DFT results

1. tetragonal LiBeGe in No. 129: r2SCAN meta-GGA bulk resistivity at room temperature 26.5 μΩ cm
2. hexagonal Hf2B2Bi in No. 187: GGA-PBEsol bulk resistivity at room temperature 18.2 μΩ cm
3. 4H-Ag in No. 194, 5 GPa: GGA-PBEsol bulk resistivity at room temperature 1.6 μΩ cm; vs measured: Ag (Fm-3m) at ambient pressure: resistivity 1.59 μΩ cm (DC)
4. rock-salt ScAs in Fm-3m: r2SCAN meta-GGA bulk resistivity at room temperature 18.1 μΩ cm; vs measured: resistivity 219 μΩ cm (powder, 300 K, four-lead)
5. cubic NbMo in No. 221, m/n superlattice, m = 1, n = 1: GGA-PBEsol (remark: doubtful) bulk resistivity at room temperature 4.1 μΩ cm
6. AlB2-type TiB2: GGA-PBEsol (remark: doubtful) bulk resistivity at room temperature 6.4 μΩ cm; vs measured: resistivity 9 μΩ cm (298 K, probably sintered sample)
7. Ti2AlC MAX phase: GGA-PBEsol bulk resistivity at room temperature 11.3 μΩ cm; vs measured: resistivity 36 μΩ cm (295 K)
8. NaCl-type InTe: r2SCAN meta-GGA bulk resistivity at room temperature 24.9 μΩ cm
9. hexagonal LiPt in No. 187: r2SCAN meta-GGA bulk resistivity at room temperature 4.3 μΩ cm
10. B2 NiSi in No. 221: GGA-PBEsol bulk resistivity at room temperature 19.7 μΩ cm; vs measured: NiSi (Pnma): resistivity 20.3 μΩ cm (bulk material, depends strongly on preparation)
11. B2 WMo in Pm-3m: GGA-PBEsol bulk resistivity at room temperature 5.8 μΩ cm
12. Li2Al5H in R-3m: GGA-PBEsol bulk resistivity at room temperature 8.8 μΩ cm
13. L12 LaPd3, -3.6% isotropic strain within the (001) plane: GGA-PBEsol bulk resistivity at room temperature 7.5 μΩ cm
14. rock-salt ZrN, 7.5 GPa: r2SCAN meta-GGA bulk resistivity at room temperature 12.9 μΩ cm; vs measured: ZrN (NaCl type, Fm-3m) at ambient pressure: resistivity 13.6 μΩ cm (298 K)
15. cubic Ti in No. 225: GGA-PBEsol bulk resistivity at room temperature 36.1 μΩ cm; vs measured: Ti (P63/mmc): resistivity 42 μΩ cm (bulk)
16. HfTaCN in P3m1: GGA-PBEsol bulk resistivity at room temperature 23.0 μΩ cm